| Formula | Symmetry | Case | measured | Theory | Remark | Result |
|---|---|---|---|---|---|---|
| Cu3Sn | P63/mmc | dilute Ti solute | - | r2SCAN | it replaces Cu; with a chemical potential of 0.0 eV for the replaced atom | enthalpy of solution from the pure element -0.08 eV |
| monoclinic NaCaBrCl2 | P21/m, no. 11 | - | - | r2SCAN+rVV10 | - | V_zz(Na) 1.06 ×10²¹ V/m²; η_Q(Na) 0.20; absolute value of eQV_zz/h at the sodium nucleus 2.66 MHz; highest Na NQR frequency 1.34 MHz; V_zz(Ca) -0.80 ×10²¹ V/m²; η_Q(Ca) 0.49 |
| TiIrRuSn | I-4m2 | - | - | HISS | without LO-TO splitting | highest-frequency Γ mode without LO–TO splitting 264 cm^-1 |
| KAg2VO4 | I-42m | - | - | PBEsol | - | formation enthalpy -1.5 eV/atom |
| monoclinic Cs3RbV2O7 | C2/m, no. 12 | - | - | r2SCAN | - | V/N 21 A^3/atom |
| tetragonal Ni9SbAs2 | P4/mmm, no. 123 | - | - | r2SCAN | - | magnetic moment at the As site 0.06 μ_B |
| Nb3C2 | P-3m1 | - | - | vdW-DF3-opt2 | - | theoretical band-gap energy 0.0 eV |
| trigonal Mg11N | P-3m1, no. 164 | - | - | r2SCAN | - | bulk elastic modulus 45 GPa |
| monoclinic Li2Ni2Ga3 (1 1 -1) surface | C2/m, no. 12 | no spin | - | r2SCAN | - | surface energy per unit area 0.8 J/m² |
| monoclinic NiAuBi3 | C2/m, no. 12 | - | - | r2SCAN | - | ħω_p (intraband, unscreened) 4.32 eV; minimum unscreened plasma energy over polarizations 3.32 eV; lowest plasmon energy 13.60 eV; −ε_1/ε_2 at 633 nm 0.14; solar absorptivity of the opaque material 36 %; visible transmittance T_vis at a film thickness of 10 nm 16 % |
| Na2CeHfTe4 | P2/m | - | - | r2SCAN+rVV10 | - | absolute local spin moment on Ce including SOC 1.07 μ_B; absolute local spin moment on Hf including SOC 0.24 μ_B |
| monoclinic CaSb2O4 (4 0 1) surface | C2/m, no. 12 | Sb (out of CaSb) termination above O (out of SbO2), O, SbO (out of SbO2), Ca (out of CaSb) and O | - | r2SCAN+rVV10 | - | out-of-plane displacement of outer antimony atoms (positive away from the slab centre) 0.06 Å |
| Ga2Te3 | Cc | - | - | r2SCAN+rVV10 and r2SCAN | - | C46 -6.7 GPa |
| ZrSnO4 | I-4m2 | +2.4% biaxial strain in the (001) plane | - | rigid-ion Morse (force field) | - | lowest zone-centre optic mode frequency (negative when imaginary) 176.5 cm^-1 |
| triclinic C16H26Cl2CoN2O2 | P-1, no. 2 | - | - | r2SCAN+rVV10 | - | N_v at 300 K 1.6e+20 per cm³; energy offset ΔE to the next same-spin valence band 0.08 eV; energy separation between the spin-up and spin-down valence-band maxima 0.05 eV |
| monoclinic zirconium tritelluride | P21/m, no. 11 | - | - | r2SCAN+SOC | The undoped crystal's own electrons and holes change the coefficient by 10 μV/K or more up to 10²¹ per cm³ at 300 K, up to 10²¹ at 600 K and up to 10²¹ at 900 K, and the second set's often at heavier doping and lower temperature too. Those values, of which some even have their sign reversed, hang on the overlap, and on giving electrons and holes the same relaxation time. r2SCAN can close a real gap. HSE06 gives these bands no gap | intrinsic σ/τ at 300 K 220 ×10¹⁸ per Ω m s; intrinsic σ/τ at 600 K 220 ×10¹⁸ per Ω m s; intrinsic σ/τ at 900 K 220 ×10¹⁸ per Ω m s |
| TlCeCuS3 | Cmcm | - | - | r2SCAN | - | E_above_hull 0.0 meV/atom; cohesive energy 4.43 eV/atom; crystallographic density D_x 5.74 g/cm3; ΔE_f with SOC -1.267 eV/atom |
| hexagonal RhSn | P6/mmm, no. 191 | - | - | r2SCAN | - | resistivity–mean free path product along the worst axis 56.0 ×10⁻¹⁶ Ω m² |
| monoclinic Mg5ZnO6 (1 1 1) surface | C2/m, no. 12 | Mg2O2 termination above MgZnO2, from the bulk band edges | - | HSE06 | - | VBM depth below vacuum 6.0 eV |
| Ir3Ni5 | Cmmm | - | - | MACE-MPA-0 (machine-learned potential) | - | formation enthalpy 0.0 eV/atom |
| orthorhombic Zr6AuC4 | Cmcm, no. 63 | - | - | r2SCAN | - | minimum zirconium–carbon bond distance d_min 2.26 Å; minimum zirconium–gold bond distance d_min 2.73 Å |
| tetragonal CaScCu2 | P4/mmm, no. 123 | - | - | r2SCAN | - | bulk elastic modulus 59 GPa |
| cubic calcium zirconium trioxide | - | - | volume = 12.99 Å³/atom (diffraction) | optB88-vdW | - | V/N 14 A^3/atom |
| tetragonal CoRh5Ga4 | P4/mmm, no. 123 | - | - | r2SCAN | - | magnetic moment per atom 0.0 μB per atom |
| tetragonal ScRu2Si2 | I4/mmm, no. 139 | - | - | r2SCAN | - | ⟨q_Bader⟩(Sc) 1.70 e; ⟨q_Bader⟩(Ru) -1.26 e; ⟨q_Bader⟩(Si) 0.41 e |
| high-pressure clinoenstatite (magnesium metasilicate) | - | -2.25% biaxial strain in the (001) plane, other dimensions held | - | r2SCAN | - | lowest zone-centre optic mode frequency (negative when imaginary) 171.7 cm^-1 |
| tetragonal Sr2IrPt3In4 | P-4m2, no. 115 | on the lattice of Sr2IrPt3Al4 | - | vdW-DF-C09 | doubtful | N(E) within ~0.2 eV of E_F 0.387 states/eV per atom |
| Sc2MnRh3 | Cmmm | - | - | PET-OMat-S (machine-learned potential) | - | V/N 16 A^3/atom |
| tetragonal CoPt2 (0 0 1) surface | I41/amd, no. 141 | 11.4 Å film | - | r2SCAN | - | N(E) within ~0.2 eV of E_F 0.924 states/eV per atom; degree of spin polarisation around E_F -42.73 %; maximum local spin moment 2.310 μ_B |
| tetragonal Hf2NbAu | P4/mmm, no. 123 | - | - | r2SCAN | - | number of electrons in occupied 5d states per Hf atom 3.0; Hf 5d-band center vs. E_F (occupied states) -1.89 eV; number of electrons in occupied 4d states per Nb atom 4.4; Nb 4d-band center vs. E_F (occupied states) -1.41 eV; number of electrons in occupied 5d states per Au atom 9.5; Au 5d-band center vs. E_F (occupied states) -5.49 eV |
| CaPd2Sb | Pnma | - | - | r2SCAN | - | plasma energy ħω_p 2.43 eV; √⟨v_F²⟩ 3.97 ×10⁵ m/s; interconnect figure of merit ρλ 36.0 ×10⁻¹⁶ Ω m²; minimum plasma frequency 1.87 eV; ω_p,max 3.04 eV; ρλ product along the best axis 25.1 ×10⁻¹⁶ Ω m² |
| tetragonal TiNb2 | I4/mmm, no. 139 | neutral niobium-on-titanium antisite defect (Nb_Ti), 27-atom cell | - | r2SCAN | - | N(E) within ~0.4 eV of E_F 1.499 states/eV per atom |